Simulation summary

- La2PdZn3 in Pmm2: DFT-r2SCAN DOS at the Fermi level 0.70 per eV per atom
- Cs2LiAsBr6 in Fm-3m: r²SCAN+rVV10 volume 31.1 Å³/atom
- In in Cmcm: DFT-r2SCAN net magnetic moment μ 0.00 μB/atom
- LuTi7V16O32 in I-42m: r²SCAN+U (remark: the magnetic order is undecided) net magnetic moment μ 0.00 μB/atom
- RhO2F6 in P-1, at 8 GPa: r²SCAN+D3(BJ) volume 10.7 Å³/atom [measured: RhO2F6 (P-1) at ambient pressure: volume = 12.90 Å³/atom (diffraction)]
- CuGaSi2As4 in I-42m, temperature: 600, bands: hse06, carriers: holes, doping: 19: AMSET without the carriers' screening of phonons (r²SCAN's bands fitted to HSE06's, with spin-orbit coupling) hole mobility at 600 K (AMSET) 323 cm² V⁻¹ s⁻¹, AMSET-calculated p-type mobility at 600 K along the axis with the second-highest mobility 347 cm² V⁻¹ s⁻¹, polar optical phonon (POP) fraction of intrinsic hole scattering at 600 K 81 %, hole POP scattering rate at 600 K (undoped crystal) 11.6 per ps, AMSET-calculated mobility at 600 K for a hole concentration of 10¹⁹ cm⁻³ 162 cm² V⁻¹ s⁻¹, p-type conductivity at p = 10¹⁹ cm⁻³ and 600 K (AMSET) 260 S/cm
- Ca2BiO2(AsO4) in Cmc21, (010) surface, ending in 2 O over OAs, from the bulk band edges: DFT-HSE06 surface ionization energy 7.55 eV
- Ba2Mn2O5 in Pbam: r²SCAN+U bandgap pressure coefficient αP 7.8 meV/GPa, calculated ∂Eg/∂(ln V) -0.91 eV, calculated V(∂Eg^dir/∂V) -1.06 eV, log-log slope of magnetic moment versus volume 0.23, bulk modulus of elasticity 117 GPa
- Dy3CuSiSe7 in P63: DFT-r2SCAN ε∞ 8.03, ε_ionic 8.25, refractive index n 2.83, double refraction 0.062, R (below Eg) 0.229, electronic polarizability volume 46.1 Å³ per formula unit
- hexagonal Pd2Ge in P-62m: AM05 ΔHf -0.59 eV/atom
- LaMnIrGe2 in I-4m2: DFT-r2SCAN net magnetic moment μ 0.00 μB/atom
- Ba2MgP2 in Ibam: r²SCAN+rVV10 vibrational contribution to the free energy at 50 K 29 meV/atom, vibrational contribution to the free energy at 100 K 24 meV/atom, vibrational contribution to the free energy at 200 K 2 meV/atom, vibrational contribution to the free energy at 298 K -30 meV/atom, vibrational contribution to the free energy at 600 K -174 meV/atom, vibrational contribution to the free energy at 1000 K -423 meV/atom
- ordered CuTe0.25Se0.5S0.25 in I-4: DFT-r2SCAN intensity reflection coefficient at 450 nm 18 %, intensity reflection coefficient at 550 nm 77 %, intensity reflection coefficient at 633 nm 84 %, intensity reflection coefficient at 650 nm 85 %
- Be4IrIn in F-43m: PET-OMAD-S (machine-learned potential) ΔHf -0.22 eV/atom
- L12 TiPt3 in Pm-3m, at 12 GPa: DFT-PBEsol lowest optical phonon frequency at Γ (imaginary shown as negative) 117.7 cm-1
- Ta4Au2C3(0001) slab in P-3m1, sites: 2: RPA, on RPBE's structures adsorption energy of CO in the random phase approximation -0.39 eV
- Ho5PdSb2 in Pnma: r²SCAN+rVV10 Ho–Pd nearest-neighbor distance 2.79 Å, Ho–Sb nearest-neighbor distance 3.08 Å
- ZnMnIn2Br6 in P1: r²SCAN+U+rVV10 shifted to the HSE06 gap E_onset (direct absorption, α = 1/μm) 4.07 eV, calculated energy difference ΔE (absorption onset minus band gap) 0.05 eV, E_onset (direct absorption, α = 10/μm) 4.20 eV, linear absorption coefficient (direct transitions, 589 nm) 0.00 per μm, theoretical maximum power conversion efficiency of a 0.5 μm thick solar cell from direct absorption 0.0 %
- Tl3PrSm2Se6 in C2/m: DFT-HSE06 (remark: 4f levels left out) calculated band gap Eg 1.65 eV
- ordered TaVSi2Sb1.5P0.5 in I4mm: DFT-r2SCAN DOS near EF (about ±0.4 eV) 0.255 states/eV per atom, maximum zone-centre phonon frequency ω_max of the modelled cell 448.9 cm-1, alloy formation enthalpy from the P4mm parent compounds TaVSi2Sb2 and TaVSi2P2 66.79 meV/atom
- bilayer with Sb2Te2Se on top of MoTe2: r²SCAN+rVV10 with HSE06 band edges (remark: this method failed a lab check: barrier for holes) VBO (MoTe2 relative to Sb2Te2Se) 0.0855 eV
- Cm6IrCl11 in C2/m: r²SCAN+rVV10 E_hull 18 meV/atom, cohesive energy 4.84 eV/atom, theoretical density 7.48 g/cm³, net magnetic moment 0.00 μB per formula unit, spin-orbit-corrected formation energy per atom -2.204 eV/atom
- YIr3 in R-3m: DFT-r2SCAN ΔHf -0.64 eV/atom
- β-tin selenide: r²SCAN + SOC (remark: The undoped crystal's own electrons and holes change the coefficient by 10 μV/K or more up to 10¹⁸ per cm³ at 600 K and up to 10¹⁹ at 900 K, and the second set's often at heavier doping and lower temperature too. Those values hang on the gap, and on giving electrons and holes the same relaxation time. r2SCAN usually makes a gap too narrow. HSE06 gives these bands a gap of 0.45 eV) intrinsic Seebeck coefficient at 300 K with DOS scattering 325 μV/K, intrinsic Seebeck coefficient at 600 K with DOS scattering 85 μV/K, intrinsic Seebeck coefficient at 900 K with DOS scattering -12 μV/K
- CaNiSi2 in R-3m: DFT-r2SCAN colour parameter L* 67, CIELAB a* 0.00, colour coordinate b* 3, C* (CIELAB color) 3
- ordered In0.6Ga0.4N in I-4m2: DFT-r2SCAN electron effective mass 0.06 m_0
- SnO (tin monoxide) in I4/m, (100) biaxial strain, ε = +2.4%: rev-vdW-DF2 (remark: doubtful) electron effective mass 0.46 m_0
- InBSb2 in R3m: DFT-PBEsol (remark: without LO-TO splitting) highest phonon wavenumber at q = 0 (without LO–TO splitting) 609 cm-1
- CaTi2O4 in Cmcm: GW (G0W0 from r²SCAN) QP renormalization factor Z_VBM 0.67, QP weight at the CBM 0.70
- a-In-Sn-Zn-O (cation ratio In:Sn:Zn = 69:21:10): r²SCAN+rVV10 (remark: a learned potential made the glass; this method failed its lab check; its conductivities tend to be low) 600 K thermal conductivity by the Allen-Feldman (AF) method 0.883 W m-1 K-1
- Co5RhO8 in R-3m, T = 600 K: r²SCAN+U cubic anharmonicity of the forces at classical thermal amplitudes as a percentage of the harmonic term 20, percentage contribution of four-phonon processes to the scattering of heat-carrying phonons 7, percentage of κ_lat carried by phonon coherences 2
- Mo2GaB in P63/mmc: DFT-r2SCAN optical dielectric constant (real part, 633 nm) 5.9, ε2 at 633 nm 15